Calculated properties

When CaAgAuGa2 [Imm2] is calculated with r2SCAN, the interband ε2 (3 eV) is 8.0 and the interband ε2 (5 eV) is 5.8.
When the Sc vacancy in AgScP$_2$S$_6$ [P-31c] (at the chemical potential limit most favorable to the defect) is calculated with r²SCAN+rVV10 with HSE06 band edges (remark: further charges may be stable), the formation energy with Fermi level at valence band top (charge +1) is 2.94 eV, the formation energy with Fermi level at valence band top (charge -1) is 2.61 eV, the formation energy with Fermi level at valence band top (charge -2) is 4.10 eV and the formation energy with Fermi level at valence band top (charge -3) is 6.19 eV.
We ran r²SCAN+U on BaLa$_2$NiO$_5$ [Immm] and found that its shear modulus is 53.8 GPa, its Young's modulus is 141 GPa, its Poisson ratio is 0.31, its density is 6.61 g/cm³, its hydrostatic bulk modulus is 121 GPa and its universal anisotropy index is 0.73.
When Bi$_5$SiS$_4$ [I4/m] is calculated with HSE06, the volume is 26.2 Å³/atom.
When delta-NbNi$_3$ (absolute temperature 300 K) is calculated with r2SCAN, the frequency below which heat is carried (50%) is 124 cm-1 and the frequency below which heat is carried (90%) is 210 cm-1.
When AgMgIn$_4$Se$_8$ [R3m] is calculated with r²SCAN+rVV10, the elastic constant (C11) is 79.9 GPa, the elastic constant (C12) is 58.3 GPa, the elastic constant (C13) is 51.1 GPa, the elastic constant (C33) is 75.7 GPa, the elastic constant (C44) is 8.9 GPa and the elastic constant (C14) is 3.8 GPa.
We ran r2SCAN on MgZr$_3$As$_4$ [Cmmm] and found that its states at the Fermi level per eV per atom of its element (Zr 4d) is 0.85, its states at the Fermi level per eV per atom of its element (As 4s) is 0.007 and its states at the Fermi level per eV per atom of its element (As 4p) is 0.12.
When Sc$_2$Co$_2$Ge$_2$C [C2/m] is calculated with r2SCAN, the energy of formation is -0.56 eV/atom.
We ran r²SCAN with HSE06 band edges on a substitutional N impurity at the O site in BaSr$_2$O$_3$ [P-3m1] (2d (1/3, 2/3, z) with z = 0.82) (remark: further charges may be stable) and found that its unpaired electrons (charge +1) is 2, its unpaired electrons (charge 0) is 1 and its unpaired electrons (charge -1) is 0.00.
We ran r²SCAN+rVV10 on Y$_6$SnAs$_2$Se$_3$ [C2/m] and found that its bulk modulus is 77 GPa.
When Al2B2P3Sb [P3m1] is calculated with PET-OMAD-S (machine-learned potential), the energy of formation is -0.07 eV/atom.
We ran LDA on SnGe$_4$Si$_7$ [Cm] (biaxially strained by -3% in the (010) plane) and found that its energy relative to the unstrained cell is 22.91 meV/atom and its mean in-plane stress, positive in tension is -5.575 GPa.
We ran r2SCAN on Ga substituting for Al (14-fold site) in PtNi2Al3 [P4/mmm] (1 in 12) and found that its lattice constant a is 2.905 Å, its lattice constant c is 8.990 Å, its mean distance from the doped site to its 14 nearest neighbours is 2.664 Å and its change in volume per atom is 0.094 %.
When K$_3$ZnF$_6$ [P-1] is calculated with PBEsol, the lowest optical phonon at the zone centre (negative if imaginary) is 46.13 cm⁻¹.
In the lab, LaS (Fm-3m) shows a volume of 25.08 Å³/atom (diffraction). When rock-salt LaS [Fm-3m] is calculated with HSEsol, the volume is 24.5 Å³/atom.
When Eu(OH)Cl [P63mc] is calculated with r2SCAN, the energy above hull is 0.0 meV/atom, the cohesive energy is 4.46 eV/atom and the density is 4.72 g/cm³.
When Y$_4$CoPt [C2/c] is calculated with r2SCAN, the log moment slope with log volume is 1.44 and the hydrostatic bulk modulus is 53.9 GPa.
When MgTe9 [C2] (temperature: 600, bands: hse06, carriers: holes, doping: 19) is calculated with AMSET without the carriers' screening of phonons (r²SCAN's bands fitted to HSE06's, with spin-orbit coupling), the mobility of holes at 600 K by AMSET is 27 cm²/(V s), the mobility of holes at 600 K by AMSET along the second-best axis is 31 cm²/(V s), the share of polar phonons in the pure crystal's scattering of holes at 600 K is 86 %, the rate at which polar phonons scatter holes in the pure crystal at 600 K is 56.9 per ps, the mobility with 10¹⁹ holes per cm³ at 600 K by AMSET is 24 cm²/(V s) and the conductivity with 10¹⁹ holes per cm³ at 600 K by AMSET is 39 S/cm.
We ran r²SCAN+rVV10 on P63/mmc Pt2Si3(0001) on Pn-3m Cu2O(111) and found that its shortest distance across is 1.64 Å and its interface dipole is -0.31 eV.
We ran r2SCAN on ScMnPt$_6$ [P4/mmm] and found that its quadrupole coupling size (Mn) is 0.595 MHz and its highest NQR line (Mn) is 0.178 MHz.
When Rb$_3$Ag$_2$NiBr$_9$ [P-3m1] is calculated with r²SCAN+U+rVV10, the largest spin moment within a sphere is 1.52 μB.
When HfIrPdZn [F-43m] is calculated with r2SCAN, the mean Bader charge (Hf) is 1.82 e, the mean Bader charge (Ir) is -1.48 e, the mean Bader charge (Pd) is -0.72 e and the mean Bader charge (Zn) is 0.38 e.
We ran r²SCAN+rVV10 on GaSiSe [R-3m] (absolute temperature 300 K) and found that its cubic forces at classical thermal displacements percent of harmonic is 16, its four phonon percent of heat carrying phonons scattering is 10 and its tunnelling percent of conductivity is 0.00.
When MoPSb [Cmc21] (-0.8% biaxial strain in the (100) plane) is calculated with PBEsol, the volume is 17.3 Å³/atom.
When Sr$_6$Ga$_2$N [P2$_1$/c] is calculated with r2SCAN, the states at the Fermi level is 0.17 per eV per atom.
When BaAg [Pm-3m] is calculated with r2SCAN, the states at the Fermi level per eV per atom of its element (Ba 5d) is 1.26 and the states at the Fermi level per eV per atom of its element (Ag 4d) is 0.036.
We ran r2SCAN on NbPd3Al2 [P4/mmm] and found that its colour CIELAB (L*) is 74, its colour CIELAB (a*) is 10, its colour CIELAB (b*) is 6 and its colour CIELAB (C*) is 12.
We ran r2SCAN on Pr2SiO4Te [Pbcm] and found that its mean phonon frequency (Pr) is 127 cm-1, its mean phonon frequency (Si) is 574 cm-1, its mean phonon frequency (O) is 464 cm-1 and its mean phonon frequency (Te) is 105 cm-1.
We ran HSE06 on K2WBr2Cl4 [I4/m] and found that its calculated least direct gap is 1.51 eV.
We ran r²SCAN+rVV10 on YFeO$_3$(100) (Pnma) covered by Si(110) (Fd-3m) and found that its work of separation is 2.69 J/m², its shortest distance across is 1.69 Å and its interface dipole is 0.957 eV.
When colquiriite-type LiSrGaF$_6$ is calculated with r2SCAN, the hole mass (in the ab plane) is 20 m_e and the hole mass (along c) is 21 m_e.
We ran vdW-DF-cx on a neutral Al-on-Ni antisite in NiAl5 [I4/mcm] (48-atom cell, Ni-rich) (remark: doubtful: it includes the strain energy of another functional's geometry) and found that its defect formation energy is 3.11 eV.